Computed values

With r2SCAN meta-GGA, we obtain for Ca$_2$Ac$_3$NpN$_6$ in P$\bar{1}$, #2 a convex hull distance ΔE$_{hull}$ of 80 meV/atom, an E$_{coh}$ per atom of 5.28 eV/atom, a D$_{calc}$ of 8.34 g cm⁻³ and an E$_{form}$ (SOC) of -1.309 eV/atom.
With r2SCAN+rVV10, we obtain for C$_{15}$H$_{10}$Cl$_4$N$_2$O$_5$ in P$\bar{1}$, #2 a convex hull distance ΔE$_{hull}$ of 235 meV/atom, an E$_{coh}$ per atom of 5.03 eV/atom and a D$_{calc}$ of 1.79 g cm⁻³.
With r2SCAN+rVV10, we obtain for scandium sesquitelluride in P2$_1$/m, #11 a convex hull distance ΔE$_{hull}$ of 15 meV/atom, an E$_{coh}$ per atom of 4.61 eV/atom, a D$_{calc}$ of 5.24 g cm⁻³ and an E$_{form}$ (SOC) of -1.418 eV/atom. Experiment gives Sc2Te3 (Sc2Te3 type, rhombohedral, R-3m) a density of 5.26 g/cm³ (298 K). Experiment gives Sc2Te3 (phase not stated) a cohesive energy of 4.38 eV per atom (heats of formation).
With r2SCAN meta-GGA, we obtain for CaInAlF6 in P312 a convex hull distance ΔE$_{hull}$ of 85 meV/atom, an E$_{coh}$ per atom of 4.95 eV/atom and a D$_{calc}$ of 3.24 g cm⁻³.
Calculations on Na$_3$YU$_2$Te$_6$ in C2/m, #12 with r2SCAN+rVV10 yield a convex hull distance ΔE$_{hull}$ of 2 meV/atom, an E$_{coh}$ per atom of 4.19 eV/atom, a D$_{calc}$ of 5.99 g cm⁻³ and an E$_{form}$ (SOC) of -1.269 eV/atom.
Calculations on C$_{14}$H$_{28}$Al$_4$B$_2$Br$_{14}$N$_4$ in P$\bar{1}$, #2 with r2SCAN+rVV10 yield a convex hull distance ΔE$_{hull}$ of 139 meV/atom, an E$_{coh}$ per atom of 4.10 eV/atom and a D$_{calc}$ of 2.51 g cm⁻³.
Calculations on C$_{12}$H$_8$Eu$_2$N$_4$O$_{14}$ in C2/c, #15 with r2SCAN+rVV10 yield a convex hull distance ΔE$_{hull}$ of 109 meV/atom, an E$_{coh}$ per atom of 5.44 eV/atom and a D$_{calc}$ of 2.74 g cm⁻³.
Calculations on YWO$_4$ in Cmmm, #65 with r2SCAN+U (remark: One compound that might be among its lowest competing phases, W8O21 (from the Materials Project, space group Pbam, with 116 atoms in its primitive cell), went uncalculated, so the energy above the hull may be too low) yield a convex hull distance ΔE$_{hull}$ of 74 meV/atom.
With r2SCAN+rVV10, we obtain for C$_{10}$H$_{10}$ClCrNO$_3$ in P$\bar{1}$, #2 a convex hull distance ΔE$_{hull}$ of 261 meV/atom, an E$_{coh}$ per atom of 4.94 eV/atom and a D$_{calc}$ of 1.69 g cm⁻³.
Calculations on TlTiVCl$_6$ in C2/c, #15 with r2SCAN+U+rVV10 yield a convex hull distance ΔE$_{hull}$ of 28 meV/atom, a D$_{calc}$ of 3.48 g cm⁻³ and an E$_{form}$ (SOC) of -1.611 eV/atom.
With r2SCAN+U, we obtain for MgFeVMo3O14 in P21 a convex hull distance ΔE$_{hull}$ of 16 meV/atom and a D$_{calc}$ of 3.62 g cm⁻³.
Calculations on Sr$_2$Fe$_2$O$_5$ in Pbam, #55 with r2SCAN+U yield a convex hull distance ΔE$_{hull}$ of 9 meV/atom and a D$_{calc}$ of 5.22 g cm⁻³.
Calculations on Rb2KGa3F12 in R-3m with r2SCAN meta-GGA yield a convex hull distance ΔE$_{hull}$ of 5 meV/atom, an E$_{coh}$ per atom of 4.21 eV/atom and a D$_{calc}$ of 3.90 g cm⁻³.
With r2SCAN meta-GGA, we obtain for Dy3Au3Sb4 in I-43d (remark: 4f levels left out) a convex hull distance ΔE$_{hull}$ of 0.0 meV/atom, a D$_{calc}$ of 10.79 g cm⁻³ and an E$_{form}$ (SOC) of -0.935 eV/atom.
With r2SCAN+rVV10, we obtain for CsAuSeS$_2$ in C2/c, #15 a convex hull distance ΔE$_{hull}$ of 7 meV/atom, an E$_{coh}$ per atom of 3.26 eV/atom, a D$_{calc}$ of 5.41 g cm⁻³ and an E$_{form}$ (SOC) of -0.565 eV/atom.
Calculations on Ca3AlN3 in Cmce with r2SCAN meta-GGA yield a convex hull distance ΔE$_{hull}$ of 54 meV/atom, an E$_{coh}$ per atom of 4.61 eV/atom and a D$_{calc}$ of 3.16 g cm⁻³. Experiment gives Ca3AlN3 (monoclinic, P21/c) a density of 2.993 g/cm³ (single crystal, calculated from X-ray cell).
With r2SCAN meta-GGA, we obtain for stannite CZGeSe in I$\bar{4}$2m, #121 a convex hull distance ΔE$_{hull}$ of 8 meV/atom, an E$_{coh}$ per atom of 3.34 eV/atom and a D$_{calc}$ of 5.54 g cm⁻³. In the lab, it shows a density of 5.52 g/cm³ (stannite, X-ray).
With r2SCAN+U+rVV10, we obtain for NaCoCl3 in C2/c a convex hull distance ΔE$_{hull}$ of 66 meV/atom and a D$_{calc}$ of 2.49 g cm⁻³.
Calculations on C$_4$H$_{17}$MnN$_3$O$_{10}$S in P$\bar{1}$, #2 with r2SCAN+U+rVV10 yield a convex hull distance ΔE$_{hull}$ of 101 meV/atom and a D$_{calc}$ of 1.77 g cm⁻³.
With r2SCAN+rVV10, we obtain for InAsSe$_3$ in C2/m, #12 a convex hull distance ΔE$_{hull}$ of 102 meV/atom, an E$_{coh}$ per atom of 3.07 eV/atom and a D$_{calc}$ of 4.83 g cm⁻³.
Calculations on Sb$_2$Se in P1, #1 with r2SCAN+rVV10 yield a convex hull distance ΔE$_{hull}$ of 98 meV/atom, an E$_{coh}$ per atom of 2.83 eV/atom, a D$_{calc}$ of 5.65 g cm⁻³ and an E$_{form}$ (SOC) of -0.059 eV/atom.
With r2SCAN+U, we obtain for Bi$_2$VO$_5$ in Ama2, #40 a convex hull distance ΔE$_{hull}$ of 112 meV/atom, a D$_{calc}$ of 8.13 g cm⁻³ and an E$_{form}$ (SOC) of -1.610 eV/atom.
With r2SCAN meta-GGA, we obtain for Na3LaU2S6 in C2/m a convex hull distance ΔE$_{hull}$ of 6 meV/atom, an E$_{coh}$ per atom of 4.86 eV/atom, a D$_{calc}$ of 4.93 g cm⁻³ and an E$_{form}$ (SOC) of -1.859 eV/atom.
With r2SCAN meta-GGA, we obtain for KCaBeF5 in C2/c a convex hull distance ΔE$_{hull}$ of 64 meV/atom, an E$_{coh}$ per atom of 5.04 eV/atom and a D$_{calc}$ of 2.51 g cm⁻³.
With r2SCAN+rVV10, we obtain for Cs$_3$AlTe$_3$ in P2$_1$/c, #14 a convex hull distance ΔE$_{hull}$ of 0.0 meV/atom, an E$_{coh}$ per atom of 3.12 eV/atom, a D$_{calc}$ of 4.33 g cm⁻³ and an E$_{form}$ (SOC) of -1.172 eV/atom.
Calculations on C7H13N3O3 in P-1 with r2SCAN+rVV10 yield a convex hull distance ΔE$_{hull}$ of 117 meV/atom, an E$_{coh}$ per atom of 4.53 eV/atom and a D$_{calc}$ of 1.51 g cm⁻³.
Calculations on Ag$_2$SeF$_6$ in P4$_2$/mnm, #136 with r2SCAN meta-GGA yield a convex hull distance ΔE$_{hull}$ of 63 meV/atom, an E$_{coh}$ per atom of 2.96 eV/atom and a D$_{calc}$ of 4.72 g cm⁻³.
Calculations on Tl$_2$Cu$_3$(SeO$_3$)$_6$ in P$\bar{1}$, #2 with r2SCAN+U yield a convex hull distance ΔE$_{hull}$ of 0.0 meV/atom, a D$_{calc}$ of 5.39 g cm⁻³ and an E$_{form}$ (SOC) of -0.893 eV/atom.
With r2SCAN+rVV10, we obtain for HgPuCl$_6$ in C2/m, #12 a convex hull distance ΔE$_{hull}$ of 61 meV/atom, an E$_{coh}$ per atom of 3.14 eV/atom, a D$_{calc}$ of 4.91 g cm⁻³ and an E$_{form}$ (SOC) of -1.611 eV/atom.
With r2SCAN+rVV10, we obtain for calcium hydroxybromide in C2/m, #12 a convex hull distance ΔE$_{hull}$ of 0.0 meV/atom, an E$_{coh}$ per atom of 4.43 eV/atom and a D$_{calc}$ of 3.21 g cm⁻³.
With r2SCAN meta-GGA, we obtain for AcCuOsO6 in P1 a convex hull distance ΔE$_{hull}$ of 45 meV/atom, an E$_{coh}$ per atom of 5.37 eV/atom, a D$_{calc}$ of 7.69 g cm⁻³ and an E$_{form}$ (SOC) of -1.749 eV/atom.
With r2SCAN meta-GGA, we obtain for Cs$_3$B$_6$H$_{12}$S$_4$Br in P6$_3$mc, #186 a convex hull distance ΔE$_{hull}$ of 0.0 meV/atom, an E$_{coh}$ per atom of 3.69 eV/atom and a D$_{calc}$ of 2.73 g cm⁻³.